Calculated properties

## zirconium digermanide (space group P6_222, hexagonal)
DFT (r2SCAN) results
remark: without LO-TO splitting
highest-frequency Γ mode without LO–TO splitting: 232 cm-1

## rock-salt CaO (space group Fm-3m), -1.6% uniaxial strain along [110]
DFT (LDA) results
remark: without LO-TO splitting
highest-frequency Γ mode without LO–TO splitting: 306 cm-1
expt.: unstrained CaO (Fm-3m): highest zone-centre phonon 295 cm⁻¹ (infrared dielectric response)

## Au5Pt (space group Cmmm, orthorhombic), -1.2% biaxial strain parallel to (100)
EAM (force field) results
remark: without LO-TO splitting
highest-frequency Γ mode without LO–TO splitting: 219 cm-1

## In3AuAs2Te2 (space group P-4m2, tetragonal), external pressure of 4 GPa
DFT (r2SCAN) results
remark: without LO-TO splitting
highest-frequency Γ mode without LO–TO splitting: 227 cm-1

## CuTaTi (space group P4/nmm, tetragonal)
HISS results
remark: without LO-TO splitting
highest-frequency Γ mode without LO–TO splitting: 262 cm-1

## VMnGa (space group I4mm), +0.75% uniaxial strain along [001]
PET-OMat-S (machine-learned potential) results
remark: without LO-TO splitting
highest-frequency Γ mode without LO–TO splitting: 312 cm-1

## YIr2Si2 (space group P4/nmm)
DFT (r2SCAN) results
remark: without LO-TO splitting
highest-frequency Γ mode without LO–TO splitting: 463 cm-1

## Nb3Mg2Bi3O14 (space group R-3m, rhombohedral)
DFT (r2SCAN) results
remark: has imaginary modes; without LO-TO splitting
highest-frequency Γ mode without LO–TO splitting: 855 cm-1

## Mg4PbSeTe4 (space group I4/mmm, tetragonal)
PET-MAD-S 1.6 (machine-learned potential) results
remark: without LO-TO splitting
highest-frequency Γ mode without LO–TO splitting: 208 cm-1

## WCo7 (space group P-6m2)
DFT (r2SCAN) results
remark: without LO-TO splitting
highest-frequency Γ mode without LO–TO splitting: 287 cm-1

## FeSc2Mg (space group P4/mmm, tetragonal), +1% biaxial strain parallel to (001)
HSE12 results
remark: without LO-TO splitting
highest-frequency Γ mode without LO–TO splitting: 296 cm-1

## Mg5Si (space group P-62m)
DFT-PBEsol results
remark: without LO-TO splitting
highest-frequency Γ mode without LO–TO splitting: 269 cm-1

## SrAg2Pb2 (space group P4/nmm)
hybrid DFT (HSE06) results
remark: without LO-TO splitting
highest-frequency Γ mode without LO–TO splitting: 142 cm-1

## GaIrO4 (space group I4_1md, tetragonal)
SevenNet-l3i5 (machine-learned potential) results
remark: without LO-TO splitting
highest-frequency Γ mode without LO–TO splitting: 707 cm-1

## Zn4BeSeTe4 (space group Imm2, orthorhombic)
DFT (r2SCAN) results
remark: without LO-TO splitting
highest-frequency Γ mode without LO–TO splitting: 439 cm-1

## Cd2HgZn3Te6 (space group P3m1)
DFT-PBEsol results
remark: without LO-TO splitting
highest-frequency Γ mode without LO–TO splitting: 192 cm-1